Calculations on HfPd5 intermetallic (space group No. 65) with PBEsol yield a λ × mean-squared phonon energy of 30 meV² and an ω_log of 15.7 meV.
With r²SCAN, we obtain for TaRhPt intermetallic (space group No. 62) a D_calc of 17.12 g/cm3, a cohesive energy of the solid of 7.03 eV/atom and an electronic density of states at the Fermi level N(EF) of 0.62 per eV per atom.
With r²SCAN, we obtain for BaSrGe2O6 (space group No. 225) a formation enthalpy of -2.4 eV/atom.
Calculations on molybdenum gallium boride (MoGaB) (space group No. 63) with linear response in PBEsol yield an electron-phonon coupling strength of 0.25.
With r2SCAN+rVV10, we obtain for Y8B9F8 (space group No. 38) an average volume per atom of 13 Å^3/atom.
With r²SCAN, we obtain for Ti2CoNi intermetallic (space group No. 225) (no spin) an average volume per atom of 13 Å^3/atom.
With r²SCAN, we obtain for lanthanum iridium germanide (LaIr2Ge2) (space group No. 139) a formation enthalpy of -0.9 eV/atom.
With PBEsol, we obtain for sodium titanium niobium oxide (Na5TiNb3O12) (space group No. 143) (window: 120 400) a Raman efficiency of the most intense line between 120 and 400 cm⁻¹ of 1017.1 10⁻⁹ per cm and steradian, a total Raman scattering efficiency in the 120–400 cm⁻¹ range (excluding LO modes) of 6570.0 10⁻⁹ per cm and steradian, an integrated intensity of the strongest Raman peak between 120 and 400 cm⁻¹ relative to the whole spectrum of 8 % and a highest zone-centre vibrational wavenumber excluding the longitudinal-optical (LO) shift of 864 cm⁻¹.
Calculations on zinc-blende SiGe (space group F-43m) (-0.8% biaxial strain in the (001) plane) with PET-OMat-S (machine-learned potential) yield a softest optical mode frequency at q = 0 (negative if unstable) of 402.7 cm⁻¹, a directionally averaged lattice thermal conductivity κL at room temperature of 116.4 W/mK, an in-plane (⊥ c) lattice thermal conductivity at room temperature of 115.4 W/mK, a phonon thermal conductivity along the c-axis at room temperature of 118.3 W/mK and a lattice thermal conductivity (κxx + κyy + κzz)/3 at room temperature with one isotope per element of 161.4 W/mK.
With r2SCAN+rVV10, we obtain for HgGa3Te2 (space group P3m1) an exfoliation energy of 21.5 meV/Å².
Calculations on AlBN2 (space group No. 115) with PBEsol on HSE06 bands + SOC yield a 300 K electron mobility averaged over x, y and z of 449.9 cm2/V·s, a μe,ab (300 K) of 453.4 cm2/V·s and a μn (∥ c, T = 300 K) of 442.8 cm2/V·s.
With r²SCAN, we obtain for Li3CdZn2Sb3 (space group Imm2) an electron density-of-states effective mass of 0.09 m_e, a m*e along the lightest axis of 0.09 m_e, a m*e along the heaviest axis of 0.10 m_e, a splitting between the lowest and next conduction bands at the conduction band minimum of 0.52 eV, a density of states effective mass of holes mdh of 0.92 m_e and a smallest principal effective mass of holes of 0.26 m_e.
With r²SCAN, we obtain for RbYbPt3 (space group P-3m1) a maximum local magnetic moment of 0.47 μB, a magnetic polarization J of 0.05 T, an absolute spin polarisation at the Fermi level of 83 % and a lowest energy among non-FM spin configurations, referenced to FM of 2 meV per magnetic atom.
Calculations on WS2 with Nb impurities at 10^20.45 cm⁻³, grown at 1100 °C under conditions corresponding to 0.9 on a scale from anion-poor (0) to anion-rich (1) with VASP (PBEsol with hybrid band edges) yield a log10 of the free hole concentration p in cm⁻³ of 20.45 and a thermodynamic supersaturation of -0.0816 eV.
Calculations on monoclinic LiYO2 with HSE06 yield a net magnetic moment μ of 0.0 Bohr magnetons per atom.
With r2SCAN+rVV10, we obtain for SnP2Se6 (space group Fdd2) an ε(0) of 10.
Calculations on manganese chromium fluoride (MnCrF6) (space group No. 148) with r²SCAN yield a maximum local magnetic moment of 3.28 μB and a magnetic polarization J of 0.00 T.
Calculations on BaSn intermetallic (space group No. 63) with PBEsol yield an average volume per atom of 38 Å^3/atom. In the lab, it shows a volume of 38.53 Å³/atom (diffraction).
With PBEsol, we obtain for ZnGeN2 (space group No. 166) (+1.2% biaxial strain in the (0001) plane) a directionally averaged hole effective mass (harmonic mean) of 0.631 m_e, a G_Hill of 92.20 GPa, a Young's modulus (Voigt–Reuss–Hill average) of 239.5 GPa, an elastic constant C11 of 403.9 GPa and an elastic constant C12 of 114.9 GPa.
With r²SCAN, we obtain for Na2Au3Zn14 (space group R-3m) a net magnetic moment μ of 0.0 Bohr magnetons per atom.
Calculations on BaAuTeF (space group No. 67) (start: r²SCAN) with GW (G0W0@r2SCAN) yield a computed band-gap energy of 2.7 eV.
Calculations on BiHgOS (space group No. 12) with HSE06 yield a computed band-gap energy of 2.4 eV.
With r²SCAN, we obtain for Na2BeSiO4 (space group No. 82) a net magnetic moment μ of 0.0 Bohr magnetons per atom.
With r²SCAN, we obtain for Na2Tl2SiO4 (space group No. 121) an average volume per atom of 19 Å^3/atom.